Compound, Space group, System, Method, Remark, Theoretical band gap [eV], measured
Ba6Mg2In, Fmmm, "(001) surface, 9.1 Å film", hybrid DFT (HSE06), -, 0.00, -
CsTlBr4, P21/c, -, DD-RSH-CAM with spin-orbit coupling, -, 4.07, -
C5H7N3O2S, P21/c, -, r2SCAN+rVV10, -, 1.97, -
Sn2TaNbSe4, P-6m2, -, DFT (r2SCAN), -, 0.00, -
KGaPaBr6, P-31c, -, hybrid DFT (HSE06), -, 3.39, -
GaAl3As3Sb, Cm, -0.5% biaxial strain in the (100) plane, DFT (r2SCAN), -, 1.20, -
Sc5Ru4Ga, P4/mmm, -, DFT (r2SCAN), -, 0.00, -
K3Ni2SbO6, C2/m, -, r2SCAN+U, -, 3.26, -
MnCo3Ga2, Cmmm, "(010) surface, 11.9 Å film", DFT-PBEsol, -, 0.00, -
KLi2AcBi2, P-3m1, "(11-20) surface, 4.9 Å thick film", DFT (r2SCAN), -, 1.09, -
PtPdTe3Se, P3m1, -, DFT (LDA), -, 0.00, -
Bi2Se, P-3m1, strained +1.5% in shear between [11-20] and [1-100], r2SCAN+D3(BJ), -, 0.00, -
Ag3CuIn4Te8, P-4, -, hybrid DFT (HSE06), -, 0.99, -
ε-In2S3, -, under biaxial strain of -3% in the (11-20) plane, DFT-PBEsol, -, 0.61, unstrained In2S3 (I41/amd): band gap = 2.1 eV
TaMoFe4, P-3m1, under biaxial strain of +1.2% in the (0001) plane, DFT-PBEsol, doubtful, 0.00, -
C10H18Br2N4S2Sn, P-1, -, r2SCAN+rVV10, doubtful: the cell's symmetry or starting geometry may have kept it from a lower structure, 3.77, -
Ga6AsP2Sb3, C2/m, -, hybrid DFT (HSE06), -, 0.00, -
Rb2KHgF5, Immm, -, DFT (r2SCAN), -, 2.87, -
Rb6OI2Cl2, C2/m, -, r2SCAN+rVV10, -, 1.74, -
Hf2ZnSi, P21/m, "(1 0 0) surface, 9.9 Å thick film", BEEF-vdW, -, 0.00, -
C12H9Br2IN2Zn, P-1, -, hybrid DFT (HSE06), -, 2.61, -
BaCaPI, R3m, -, hybrid DFT (HSE06), -, 2.24, -
alpha-PbO2-type SnO2, -, -, revPBE0, -, 3.96, "SnO2 (Pbcn): band gap = 3.74 eV (film, optical transmission)"
CsBeAs, C2/m, -, r2SCAN+rVV10, -, 1.81, -
Ca3Pt4Zn, I4/mmm, -, DFT-PBEsol, -, 0.00, -
BrCl, Cmcm, "+1% (100) biaxial strain, out-of-plane dimension fixed", r2SCAN+D3(BJ), doubtful: it relaxed to a cell whose proportions differ from the given one's by over 8%, 1.99, -
C6HBr2N3O6, C2, -, DFT (LDA), -, 2.40, -
Fe11O16, Cmc21, -, r2SCAN+U, -, 0.65, -
Nb2Ge, Pnma, -, DFT-PBEsol, -, 0.00, "Nb2Ge (phase not stated): band gap = 0 eV (a metal, no gap)"
K2Sn(OH)6, R-3, -, GW (G₀W₀@r2SCAN), -, 7.18, -
K5NaO2Po, P4/mmm, -, DD-RSH-CAM, -, 2.60, -
Cs4PrAc3S8, R-3m, -, hybrid DFT (HSE06), 4f levels left out, 3.41, -